DFT results

RuOCl2 [Immm], at 4 GPa by HSE06+D3(BJ) → V/N 16.4 Å³/atom
trigonal RbNiCrCl6 [P312] by r2SCAN+U+rVV10 → energy above hull (E_hull) 36 meV atom⁻¹, crystal density 2.82 g/cm³
trigonal Zr3TeBr7 [P3m1] by r2SCAN+rVV10 → ΔEf -1.51 eV per atom
triclinic C6H14N2O10 [P-1] by r2SCAN+rVV10 → electron effective mass at 12° from the a axis 3.3 m_e, effective mass of electrons at an angle of 15° to [01−1] 7.4 m_e, effective mass of electrons at an angle of 13° to [011] 17 m_e
P63/mmc Ta4AlC3(0001) on P-43m Cu3NbS4(110) by r2SCAN+rVV10 (remark: this method failed a lab check: work of separation) → interfacial work of separation 2.47 J m-2
niobium-tin/silicon(111) stack by r2SCAN with HSE06 band edges (remark: this method failed its lab check) → barrier height ΦBn 0.36 eV, barrier height ΦBp 0.76 eV
rhombohedral Zr3TaC2N2(11-20) surface [R-3m], d_slab = 4.8 Å by HSE → calculated band gap 0.00 eV
trigonal Ga5AlAs4Sb2 [P3m1] by PET-OMAD-S (machine-learned potential) → elastic tensor component C44 27.21 GPa, Voigt-Reuss-Hill Poisson ratio ν_VRH 0.262, Vickers hardness predicted by an empirical model 4.970 GPa, polycrystalline P-wave velocity 4.446 km/s, aggregate shear-wave velocity VS 2.524 km/s, Debye temperature from elastic constants 287.2 K
tetragonal TiAuAl [I4mm] by RPA@r2SCAN → ΔEf -0.43 eV per atom
monoclinic Bi2SbAsSe2Te4 [Pm] by TASK (remark: doubtful) → hole eff. mass (directional harmonic avg.) 0.268 m_e
low-temperature 2H-barium manganite by r2SCAN+U → V/N 13.8 Å³/atom [measured: volume 13.46 Å³/atom (diffraction)]
Cu4Zn4Ga [I4/mmm] by r²SCAN → shear modulus G 44.3 GPa, Young's modulus 119 GPa, lateral contraction ratio ν 0.34, crystal density 8.43 g/cm³, bulk modulus 126 GPa, universal anisotropy index (5G_V/GR + KV/KR − 6) 2.3